r2SCAN meta-GGA gives GeSi2 [Cmcm] a bulk modulus of 89 GPa. r2SCAN meta-GGA predicts that Sr9Sn3O2 [P-3m1] has a bulk modulus of 38 GPa. BEEF-vdW gives Sn2SBr2 [R-3m] a bulk modulus of 18 GPa. r2SCAN meta-GGA gives Cu6GeNbS8 [P63mc] a bulk modulus of 65 GPa. DFT (PBEsol) gives Y2ZnC [P63/mmc] a bulk modulus of 69 GPa. r2SCAN meta-GGA predicts that wurtzite-stannite Cu2HgSiS4 has a bulk modulus of 79 GPa. r2SCAN+rVV10 predicts that C10H8CdN6Se2 [P21/c] has a bulk modulus of 14 GPa. r2SCAN meta-GGA predicts that Y2CuSi [P21/m] has a bulk modulus of 79 GPa. r2SCAN+rVV10 gives HfZr2TiO8 [P21] a bulk modulus of 172 GPa. r2SCAN meta-GGA predicts that Zr8Ga3Ge11AsTe [Amm2] has a bulk modulus of 112 GPa. r2SCAN+U predicts that Y2Mo2O7 [I41/a] has a bulk modulus of 195 GPa. Measurements on YZn (Pm-3m) find a bulk modulus of 64.2 GPa (single crystal, from single-crystal elastic constants). r2SCAN meta-GGA gives YZn [Pnma] a bulk modulus of 63 GPa. r2SCAN meta-GGA gives Zr3Ru4Zn [R-3m] a bulk modulus of 193 GPa. DFT (PBEsol) predicts that TaNbP2 [Pmm2] has a bulk modulus of 211 GPa. r2SCAN meta-GGA gives ErPd3S4 [Pm-3n] a bulk modulus of 118 GPa. DFT (PBEsol) predicts that Sr3Hf2TiPt6 [Cmmm] has a bulk modulus of 104 GPa. r2SCAN meta-GGA gives Ba4Ga5AlO12Te [I-4] a bulk modulus of 78 GPa. rev-vdW-DF2 gives IrSnTe4 [P2/m] a bulk modulus of 48 GPa. r2SCAN+U gives InVF6 [R-3] a bulk modulus of 25 GPa. r2SCAN meta-GGA gives MnPt12In3 [Im-3m] a bulk modulus of 220 GPa. DFT (PBEsol) gives Y2HfTiN2O4 [C2] a bulk modulus of 188 GPa. r2SCAN meta-GGA predicts that B2 CoGa has a bulk modulus of 186 GPa. r2SCAN+rVV10 gives CuZrF6·4H2O [P21/c] a bulk modulus of 22 GPa. r2SCAN+rVV10 gives La5GeBi4 [I4/m] a bulk modulus of 54 GPa. DFT (PBEsol) gives ZrAl2Si [I4/mmm] a bulk modulus of 118 GPa. r2SCAN meta-GGA gives rhodium monogermanide [Pnma] a bulk modulus of 169 GPa. Measurements on Ge5Te4Se (alloy, R3m) find a bulk modulus of 45 GPa (synchrotron powder XRD in a diamond anvil cell). r2SCAN+rVV10 predicts that Ge5Te4Se [C2/m] has a bulk modulus of 57 GPa. r2SCAN meta-GGA gives Zr4Zn3Al [P4/mmm] a bulk modulus of 109 GPa. r2SCAN meta-GGA predicts that RbBaLuTeO6 [F-43m] has a bulk modulus of 143 GPa. r2SCAN meta-GGA gives YRhCd2 [Cmcm] a bulk modulus of 88 GPa. r2SCAN meta-GGA gives zinc metagermanate [R32] a bulk modulus of 211 GPa. r2SCAN meta-GGA gives La2ScRhO6 [P21/c] a bulk modulus of 179 GPa.